Computed values

At the DFT-r2SCAN level, alpha-cristobalite germanium oxide shows a mean atomic volume of 15 Å3/atom. In experiments on GeO2 (P42/mnm), the volume is 9.26 Å³/atom (diffraction).
At the SevenNet-l3i5 (machine-learned potential) level, La₂Pt₃ZnSn₄ (#115) shows a lowest ω_opt(Γ) (< 0 if imaginary) of -45.62 cm-1.
At the r²SCAN+rVV10 with HSE06 band edges level, I4/mmm Ba4Sb2O(001) on P63mc ZnO(10-10) shows a valence band offset ΔEv (positive if lower in the substrate) of 2.26 eV and a conduction band offset ΔEc (positive if lower in the substrate) of 0.690 eV.
At the DFT-PBEsol level, Nb₂Si (#180) shows a mean atomic volume of 16 Å3/atom.
According to DFT-r2SCAN, ScZrCoRu (#99) has a calculated bandgap energy of 0.0 eV.
At the DFT-r2SCAN level, V₆CoGe (#200) shows a Curie–Weiss θ of -125 K.
According to DFT-r2SCAN, SrAu₆InSb₂ (#63) has a density of states at the Fermi energy including spin-orbit interaction of 0.25 per eV per atom.
According to r²SCAN+rVV10, CsAuO (#139) (calculated at 300 K) has an a-axis lattice thermal conductivity of 1.4 W/m-K, a lattice contribution to the b-axis thermal conductivity of 1.4 W/m-K and a LTC along the c-axis of 1.8 W/m-K.
According to r²SCAN+U, NiCoO₃ (#2) has an elastic constant C44 of 110 GPa, an elastic constant C55 of 111 GPa, an elastic constant C66 of 117 GPa, an elastic constant C14 of 4.4 GPa, an elastic constant C15 of -2.1 GPa and an elastic constant C16 of -6.8 GPa.
According to r²SCAN+rVV10, RaThAs₂ (#166) has a mean Bader atomic volume of radium of 32.7 Å^3, a mean Bader atomic volume of thorium of 24.0 Å^3 and a mean Bader atomic volume of arsenic of 37.5 Å^3.
At the DFT-r2SCAN level, ordered Ga₀.₅Al₀.₅PO₄ (#5) shows a powder SHG coefficient of 0.34 pm/V, a max. d_SHG (all polarizations parallel) of 0.58 pm/V and a Miller's rule coefficient Δ of 0.155 pm/V.
According to PBEsol+DMFT, 1T-vanadium disulfide (uniaxial strain ε = +1.2% along [112̄0]) has a long-time d-shell moment in the paramagnet (maximum over sites) of 0.468 Bohr magnetons, a maximum instantaneous local moment of a d shell of 1.839 Bohr magnetons and a mass enhancement factor of 1.456.
According to DFT-r2SCAN, Ba₃Pd₃Zn₈ (#71) has a volume-normalised absorption cross-section of a small spherical particle in water over 400–700 nm of 25 μm²/μm³ and a volume-normalised absorption cross-section of a small spherical particle in water over 700–1350 nm of 6.1 μm²/μm³.
According to DFT-HSE06, Pd₄AuAl (#12) has a DOS within ~0.4 eV of EF of 0.317 states/eV per atom.
At the DFT-r2SCAN level, orthorhombic trilithium hexafluoroaluminate shows a largest squared electromechanical coupling factor for thickness-shear vibration of 1.2 %, a highest e31,f under substrate clamping of 0.19 C/m² and a maximum piezoelectric energy-harvesting figure of merit (FOM) of 0.56 GPa.
According to r²SCAN+U, Gd₂Ni₂O₅ (#46) has a net magnetic moment μ of 0.0 μB/atom.